Simulation summary

| Crystal | Symmetry | Case | Method | Result | experiment |
|---|---|---|---|---|---|
| natrite (Na₂CO₃) | - | - | HSE06 hybrid DFT | mean atomic volume 11.6 Å³ per atom | volume 11.39 Å³/atom (110 K, diffraction) |
| K₂ZrH₆ | P6̄2m | - | HSE06 hybrid DFT | calculated E_gap 4.66 eV | - |
| LaRh₃Si₂ | P6/mmm | - | r2SCAN meta-GGA | calculated density 8.40 g/cm³; E_compound − E_competing phases 44 meV/atom; cohesive energy (E_coh) 6.01 eV/atom; density of states at the Fermi level 0.23 per eV per atom | - |
| tetragonal BiOI | P4/nmm | two-dimensional (2D) nanosheet, 2 layers | PBE+D3(BJ) | energy of cleavage 0.31 J m-2 | - |
| LiMnSi₂O₆ | C2/c | - | r2SCAN+U | calculated density 3.45 g/cm³; E_compound − E_competing phases 6 meV/atom | - |
| Ni₂AgSi | Fm3̄m | - | DFT (PBE) | calculated E_gap 0.00 eV | - |
| antifluorite Mg₂C | - | - | r2SCAN meta-GGA | high-frequency dielectric constant ε∞ (r2SCAN) 7.72 | - |
| Li2(HF)2(HF2)2·H2O | C2 | orbitals: F H Li O | r2SCAN+rVV10 | exfoliation energy 8.0 meV/Å^2; F s contribution to the monolayer valence band maximum 0.0 %; relative F-p weight at the valence band edge of the isolated layer 15 %; H s contribution to the monolayer valence band maximum 0.0 %; Li s contribution to the monolayer valence band maximum 1 %; O s contribution to the monolayer valence band maximum 0.0 % | - |
| LiTcO₂F₄ | P4̄2₁m | - | r2SCAN+rVV10 | calculated density 3.80 g/cm³; E_compound − E_competing phases -30 meV/atom; cohesive energy (E_coh) 4.46 eV/atom | - |
| pyrite-type TiO2 | Pa-3 | - | DFT (PBEsol) | mean atomic volume 9.5 Å³ per atom | TiO2 (P42/mnm): volume 10.41 Å³/atom (diffraction) |
| CsRb₂KS₄ | Pmm2 | - | G0W0@HSE06 | minimum direct energy gap Eg from HSE06-based G₀W₀ 4.36 eV; minimum direct gap minus fundamental gap (G0W0 on HSE06) 0.16 eV | - |
| La3Ni2Sn7 | Cmmm | - | r2SCAN meta-GGA | mean atomic volume 24.8 Å³ per atom | - |
| vulcanite CuTe | Pmmn | two-dimensional (2D) nanosheet, 2 layers | r2SCAN+D3(BJ) | energy of cleavage 0.43 J m-2 | - |
| CaBe₂P₂ | P3̄m1 | - | perturbation theory for the dielectric response (r2SCAN) | ε∞ (polaron model input) 8.63 | - |
| hexagonal InN | - | +3% biaxial strain in the (10-10) plane, other dimensions held | SevenNet-l3i5+D3(BJ) (machine-learned potential) | lowest ω_opt(Γ) (< 0 if imaginary) 84.72 cm⁻¹ | - |
| SnSiGe2 | P-4m2 | - | WC | mean atomic volume 24.7 Å³ per atom | - |
| Ni₆As | R3̄ | - | DFT (PBE) | compression modulus 185 GPa | - |
| L12 Ag₃In | - | at 7.5 GPa | PET-OMAD-S (machine-learned potential) | polycrystalline longitudinal elastic wave velocity vl 4.047 km/s; polycrystalline transverse sound velocity 1.667 km/s; θD from elastic constants 220.2 K | - |
| KCr₂P₂ | I4/mmm | - | r2SCAN+rVV10 | site magnetic moment (max.) 2.44 Bohr magnetons; saturation magnetization 0.00 T; abs((N_↑ − N_↓)/(N_↑ + N_↓)) at EF 0.0 %; magnetic energy difference ΔE = E_other − EFM (lowest-energy other order) -1.3 meV per magnetic atom | - |
| UCoB₂ | Pnma | - | r2SCAN meta-GGA | site magnetic moment (max.) 1.64 Bohr magnetons; saturation magnetization 0.63 T; abs((N_↑ − N_↓)/(N_↑ + N_↓)) at EF 57 %; magnetic energy difference ΔE = E_other − EFM (lowest-energy other order) 30 meV per magnetic atom | - |
| PdGeF₈ | Imm2 | - | DFT (PBE) | calculated density 4.30 g/cm³; E_compound − E_competing phases 64 meV/atom; cohesive energy (E_coh) 3.37 eV/atom | - |
| AgSeF₅ | Fmm2 | - | rev-vdW-DF2 | calculated density 3.65 g/cm³; E_compound − E_competing phases 74 meV/atom | - |
| CuPN₂ | P4₂/mmc | - | DFT (PBE) | calculated density 4.70 g/cm³; E_compound − E_competing phases 175 meV/atom; cohesive energy (E_coh) 4.39 eV/atom | - |
| K₃Cu₃P₂ | R3̄m | - | r2SCAN+rVV10 | calculated density 3.40 g/cm³; E_compound − E_competing phases -40 meV/atom; cohesive energy (E_coh) 3.18 eV/atom | - |